Within r2SCAN, monoclinic Hf₄Ti₂C₃P₃ [#15] is found to have a density of electronic states at ε_F of 0.46 per eV per atom. Within LDA, cubic indium nitride (-1% uniaxial strain parallel to [110]) is found to have an average volume per atom of 15.1 Å^3/atom. Measurements on unstrained InN (P63mc) find a volume of 15.39 Å³/atom (diffraction). triclinic Nb₄Te₃Br₅ [#1] was studied in r2SCAN+D4, where its exfoliation energy per unit area equals 12.7 meV Å⁻². The F_O–V_O pair in wurtzite zinc oxide was studied in HSE06, where its M_tot (q = +3) equals 0 μB and its M_tot (q = +1) equals 0 μB. Within r2SCAN+rVV10, C13H8BrN3O [P-1] is found to have an average volume per atom of 10.7 Å^3/atom. Ca2AlGaN2 [P4mm] was studied in SevenNet-0 (machine-learned potential), where its bulk modulus B_0 equals 69 GPa. orthorhombic SrIrIn₂ intermetallic [#63] was studied in r2SCAN, from the Fermi surface, where its average plasma frequency ω_p equals 4.12 eV. C30H20Cd3N14S12 [P-1] was studied in r2SCAN+rVV10, where its shear modulus μ equals 6.3 GPa, its Young's modulus E equals 16.5 GPa, its Poisson's ratio equals 0.30, its calculated density equals 2.02 g/cc, its bulk modulus (K) equals 13.5 GPa and its A_U equals 1.6. Within r2SCAN+rVV10, rhombohedral Pb₃Bi₂Se₂S₄ [#166] is found to have an average volume per atom of 27.0 Å^3/atom. triclinic CoTi₇(CO₃)₁₆ [#2] was studied in HSEsol, where its ΔE_f equals -1.87 eV atom⁻¹. orthorhombic hafnium cobalt boride HfCoB₃ [#63] was studied in r2SCAN, where its calculated electronic band gap E_g with SOC included equals 0.00 eV. A neutral H interstitial in NaYO2 [C2/c] (32-atom cell) was studied in HSE06, where its calculated largest energy gap near the Fermi level equals 4.257 eV, its calculated HOMO-LUMO energy gap ΔE_HL equals 1.129 eV, its net spin magnetic moment per cell equals 1 μB and its largest atomic spin magnetic moment equals 0.100 μB.